First-principles data

crystal, symmetry, case, functional, remark, result, measured
tetragonal Ba2CaSi, No. 129, -, anisotropic Eliashberg theory in PBEsol, -, T_c obtained by solving the anisotropic Eliashberg equations 0.0 K, -
Ra2Pt, Fd-3m, -, PBEsol, -, logarithmically averaged phonon energy ħω_log 5.3 meV; λ⟨ω²⟩ 12 meV², -
orthorhombic YZr2Cu4Si4, No. 71, -, PBE, -, magnetic moment 0.0 μB/atom, -
Ti2CSn MAX phase, -, uniaxially strained by +1% along [0001], PET-OMat-S (machine-learned potential), -, energy difference ΔE with respect to the unstrained lattice 1.052 meV per atom; uniaxial tensile stress (negative in compression) 2.285 GPa, -
ThSnOS2, P4/nmm, -, r2SCAN+rVV10, -, layer exfoliation energy 30.3 meV/Å², -
NbOsB, P-62m, -, r²SCAN, -, theoretical density 13.24 g/cm3; ΔE vs. competing phases 7 meV per atom; cohesive energy E_c 7.50 eV/atom; DOS at E_F 0.29 per eV per atom, -
KCuPdO2, Imma, -, HSE06, -, calculated band-gap energy 2.7 eV, -
α-YC2, -, applied [001]–[100] shear of +2.25%, PBEsol, -, N(E) within ~0.2 eV of E_F 0.255 states/eV per atom; Fermi velocity averaged over the Fermi surface 9.365 10⁵ m/s; unscreened plasma energy averaged over polarisation directions 7.065 eV; direction-averaged ρλ 10.09 10⁻¹⁶ Ω m²; energy difference ΔE with respect to the unstrained lattice 0.048 meV per atom; shear stress 0.083 GPa, -
Sr2CuNS, P4/mmm, -, HSE06, -, calculated band-gap energy 1.1 eV, -
B1 AgBr, -, -, PBEsol, -, Voigt–Reuss–Hill shear modulus 10.59 GPa; Young's modulus (Voigt–Reuss–Hill average) 29.76 GPa; second-order elastic constant C11 78.25 GPa; second-order elastic constant C12 39.71 GPa; second-order elastic constant C44 6.93 GPa, "shear modulus = 8.8 GPa, Young's modulus = 24.7 GPa, C11 = 56.3 GPa (bromyrite, single crystal, 299 K), C12 = 34.14 GPa (195 K), C44 = 7.2 GPa (rock-salt, single crystal, 300 K)"
tetragonal TaIrCo2, No. 123, -, PBEsol, -, atomic volume 13 Å3/atom, -
triclinic LiCa3NbN4, No. 2, -, an optimally tuned hybrid with spin-orbit coupling, -, calculated band-gap energy 3.3 eV, -
monoclinic NeV2S4, No. 12, -, r²SCAN, -, formation energy per atom -0.9 eV/atom, -
tetragonal ScOI, No. 129, -, HSE06+D3, -, atomic volume 20 Å3/atom, -
Ba2YbTl2H2, I4/mmm, -, r²SCAN, -, magnetic moment 0.0 μB/atom, -
Na2HgO2, I4/mmm, at 7.5 GPa, PBEsol, doubtful, "orientation-averaged phonon thermal conductivity at 300 K 12.37 W m-1 K-1; κ_L,c(300 K) 14.21 W m-1 K-1; κ_l,avg (300 K, no isotope scattering) 12.49 W m-1 K-1", -
orthorhombic Ba2BiInSe5, No. 36, -, HSE06+D3, -, magnetic moment 0.0 μB/atom, -
EuCd2Sb2, P-3m1, -, r²SCAN, -, maximum local magnetic moment 6.92 μB; magnetization 0.54 T; magnitude of the spin polarization at the Fermi level 65 %; E(lowest non-FM order) − E(FM) 1 meV per magnetic atom, "saturation moment per atom = 1.4 μB (trigonal, single crystal, in a saturating field, 2 K, isothermal magnetisation)"
tetragonal Li2SrSnSe4, No. 121, -, PBE, -, theoretical density 4.26 g/cm3; ΔE vs. competing phases -2 meV per atom; cohesive energy E_c 3.46 eV/atom, -
Cd3Se2Te, P3m1, -, PBE0@PBE, -, calculated band-gap energy 1.6 eV, -
cubic CaCu3Pt4O12, No. 204, transition: Curie, r2SCAN linear response, -, Weiss constant θ from linear-response J_ij -36 K, -
monoclinic Ga6TeSe5, No. 8, "sheet, thickness of 2 layers", SevenNet-l3i5+D3(BJ) (machine-learned potential), -, cleavage energy 0.3 J/m^2, -
tetragonal PuZrN2, No. 141, -, r²SCAN, -, maximum local magnetic moment 4.07 μB; magnetization 0.00 T; magnitude of the spin polarization at the Fermi level 0.0 %; E(lowest non-FM order) − E(FM) -186 meV per magnetic atom, -
Ga3PSb2, Imm2, -, PBEsol, -, atomic volume 25 Å3/atom, -